Simulation summary

Compound  Space group  System  lab value  Theory  Remark  Result
BiThTe  P4/nmm  -  -  anisotropic Eliashberg theory in PBEsol  -  critical temperature within the anisotropic Migdal–Eliashberg formalism 0.0 K
half-Heusler LiMgP  -  -  -  PBEsol  -  lowest Γ-point phonon frequency excluding acoustic modes (imaginary reported as negative) 305.7 cm⁻¹
BiLuO3  R3c  -  -  HSE06  -  calculated band gap 4.25 eV
Ni2S2Tl  I4/mmm  -  -  r2SCAN+rVV10  -  heat of formation -0.39 eV atom⁻¹
Au2BrCl5Cs2  Cmmm  -  -  HSE06  -  calculated band gap 0.67 eV
Fe2P-type Mn2P  P-62m  -  volume = 12.26 Å³/atom (diffraction)  r2SCAN  -  atomic volume 12.2 Å³/atom
Cd2LuMg  Fm-3m  -  -  r2SCAN  -  atomic volume 22.1 Å³/atom
RbCeAuSe3  Cmcm  -  -  r2SCAN+rVV10  -  ρ_calc 6.47 g cm⁻³; E_hull (compound itself excluded from the hull) -11 meV atom⁻¹; cohesive energy Ec 4.24 eV atom⁻¹
⅓ Br + ⅓ Cl + ⅓ NC on Si(111) at +2% strain  -  -  -  PBEsol  -  grafting reaction energy -0.547 eV per site
cubic Li3Bi  Fm-3m  -  a = 6.721 Å (cubic BiF3 type), density = 4.98 g/cm³ (cubic)  r2SCAN  -  unit cell dimension a 6.682 Å; ρ_calc 5.116 g cm⁻³; average nearest-neighbor distance ⟨dNN⟩ 2.893 Å
BaPb2I6  P-31m  -  -  r2SCAN+rVV10  -  atomic volume 45.5 Å³/atom
barium zincate (BaZnO2)  P3_121  -  -  HSE06  -  calculated lowest direct bandgap 3.96 eV
AlRu2Sc  Fm-3m  -  -  PBE  -  calculated band gap 0.00 eV
graphite (carbon)  P6_3/mmc  under an applied pressure of 8 GPa  C (P63/mmc) at ambient pressure: volume = 8.82 Å³/atom (diffraction)  optB88-vdW  -  atomic volume 7.8 Å³/atom
zinc-blende cadmium sulfide  -  under an applied pressure of 4 GPa  CdS (wurtzite, P63mc) at ambient pressure: electron mass = 0.205 m_e (single crystal, exciton magneto-absorption)  LDA  -  electron band mass 0.11 m₀
Al3Co2NaO9  P-3  -  -  r2SCAN  the magnetic order is undecided  net magnetic moment μ 0.13 μ_B/atom
Ba3CrO6Zn  R-3c  -  -  PBE+U  -  unit cell dimension a 10.24 Å; lattice constant c 11.22 Å
BiSn2Te2  R3m  -  -  r2SCAN  -  hyperbolic window width ΔE 0.00 eV; chroma C* 6; L* value 84; CIELAB red–green component 6; CIELAB yellow-blue coordinate b* 0.00; lowest of the three principal plasma energies 5.62 eV
BeOsTh  P4/nmm  -  -  r2SCAN+rVV10  -  heat of formation -0.24 eV atom⁻¹
Al4Sr  I4/mmm  -  -  r2SCAN  -  average DOS within approximately ±0.2 eV of the Fermi level 0.225 states/eV per atom
LaMn2SiN  Cmcm  -  -  r2SCAN  -  heat of formation -0.88 eV atom⁻¹
iron(III) fluoride (FeF3)  P6_322  -  FeF3 (R-3c): cohesive energy = 4.25 eV per atom (heats of formation); FeF3 (hexagonal): density = 3.52 g/cm³  r2SCAN  -  ρ_calc 4.00 g cm⁻³; E_hull (compound itself excluded from the hull) 19 meV atom⁻¹; cohesive energy Ec 4.43 eV atom⁻¹
AgCsLi2Po2  C2/m  -  -  r2SCAN+rVV10  -  compression modulus 20 GPa
Na2CrO4  Cmcm  -  -  r2SCAN  -  harmonic mean of the directional hole effective masses 3.331 m₀
Mg3V2O8  Cmce  -  -  r2SCAN  -  energy liberated by reaction with solid H2O 0.11 eV per molecule
CuGaS2  P3m1  -  -  PBEsol  -  lowest Γ-point phonon frequency excluding acoustic modes (imaginary reported as negative) 64.17 cm⁻¹
Br6CsRbSn2  Fm-3m  -  -  HSEsol  -  heat of formation -1.26 eV atom⁻¹
PVZr  Pnma  -  -  r2SCAN  -  flat-surface solar absorptance 43 %; −ε1/ε2 at 633 nm 0.00; R at 633 nm 54 %; T_vis (daylight, 10 nm thick film) 23 %; variation of reflectance R with polarisation at 633 nm 3 points; ⟨ε2^inter⟩ (λ = 800–2500 nm) 40.7
titanium dicarbide (TiC2)  P6/mmm  at the lattice parameters of TiB2  -  PBEsol  -  calculated band gap 0.00 eV
2H-CuAlO2  P63/mmc  at 8 GPa  CuAlO2 (R-3m) at ambient pressure: static permittivity = 9.3 (single crystal, in the basal plane, infrared reflectance and fringe fit)  PBEsol  -  low-frequency dielectric constant 9.5
Al2NP  R-3m  -  -  RPBE  -  atomic volume 12.3 Å³/atom
EuMgPd2  P6_3/mmc  -  -  PBE  -  atomic volume 21.4 Å³/atom